Calculated properties

In experiments on unstrained Ti (P63/mmc), the band gap is 0 eV (a metal, no gap). When alpha-titanium (-2.4% [1-100] uniaxial strain) is calculated with PBEsol+DMFT, the calculated band gap is 0.0 eV.

When Pb5Sn2Se2Te5 [No. 160] (at 2 gigapascals) is calculated with r²SCAN, the calculated band gap is 0.5 eV.

Measurements on In0.5Al0.5N (alloy, wurtzite, P63mc) find an optical gap of 2.56 eV (film, sputtered on sapphire, degenerate n-type 10^20-10^21 cm-3, Burstein-Moss shifted). We ran MN15 on ordered In0.5Al0.5N [No. 156] (at 2 gigapascals) and found that its calculated band gap is 3.8 eV.

We ran HSE06 on RbHoCdSe3 [No. 63] (remark: 4f levels left out) and found that its calculated band gap is 3.0 eV.

When LaCuZnFeO6 [No. 7] is calculated with HSE06, the calculated band gap is 1.2 eV.

When SrGd2PtO5 [P4/mbm] is calculated with r²SCAN, the calculated band gap is 3.0 eV.

We ran HSE06 on Y(OH)2F [No. 11] and found that its calculated band gap is 6.5 eV.

We ran HISS on ZrGe3 [No. 63] and found that its calculated band gap is 0.0 eV.

In the lab, Ag3AsO4 (P-43n) shows a band gap of 1.6 eV (powder). We ran HSE06 on Ag3AsO4 [C2/c] and found that its calculated band gap is 1.3 eV.

We ran r²SCAN on Nd2Al3Si [No. 25] (remark: 4f levels left out) and found that its calculated band gap is 0.0 eV.

We ran HSE06 on CsH3PO3F [No. 14] and found that its calculated band gap is 8.5 eV.

When Na3Ir3SeS5 [No. 8] is calculated with r²SCAN, the calculated band gap is 1.3 eV.

When Na2TiTeO6 [No. 146] is calculated with r²SCANh, the calculated band gap is 4.2 eV.

We ran r²SCAN on CaMgCu2P2 [No. 164] and found that its calculated band gap is 0.0 eV.

When Ti4ZrS5Se5 [P3m1] is calculated with LDA, the calculated band gap is 0.0 eV.

When BaNiCl5 [Immm] is calculated with HSE06, the calculated band gap is 1.5 eV.

When D019 WIr3 (biaxially strained by +1.6% in the (11-20) plane) is calculated with HSE06, the calculated band gap is 0.0 eV.

When Fe6Ga2B [P-62m] is calculated with r²SCAN, the calculated band gap is 0.0 eV.

In experiments on ZnGeN2 (Pna21), the band gap is 3.4 eV (photoluminescence). When orthorhombic zinc germanium nitride is calculated with DD-RSH-CAM with spin-orbit coupling, the calculated band gap is 3.7 eV.

We ran HSE06 on CH4S [No. 15] and found that its calculated band gap is 0.0 eV.

Experimentally, Si (Fd-3m) has a band gap of 1.11 eV (indirect). We ran HSE06 on Si (silicon) [No. 11] and found that its calculated band gap is 0.8 eV.

We ran HSE06 on SmGdO2Se [P3m1] (remark: 4f levels left out) and found that its calculated band gap is 3.2 eV.

When CsMgAlP2 [No. 12] (in the CsCdAlP2 lattice) is calculated with HSEsol, the calculated band gap is 2.2 eV.

When CdZn4SeTe4 [No. 44] is calculated with r²SCAN, the calculated band gap is 1.5 eV.

When TlInGa2I4 [No. 10] is calculated with HSE06, the calculated band gap is 1.6 eV.

When a (100)-oriented surface of MgMnPd6 [No. 107] (film 5.8 angstroms in thickness) is calculated with HSE06, the calculated band gap is 0.0 eV.

When BaAg2SiTe3Se [No. 8] is calculated with PBEsol, the calculated band gap is 0.2 eV.

We ran HSE06 on Y2Pt2Ni [No. 71] and found that its calculated band gap is 0.0 eV.

We ran r²SCAN on NaCaBe2(BO3)2F [No. 9] and found that its calculated band gap is 5.8 eV.

We ran DD-r²SCANH on Ca2ZnH3O3F3 [Cm] and found that its calculated band gap is 9.0 eV.

When Ni4CuIn [F-43m] is calculated with r²SCAN, the calculated band gap is 0.0 eV.

When Co3BO6 [No. 62] is calculated with r²SCAN, the calculated band gap is 0.6 eV.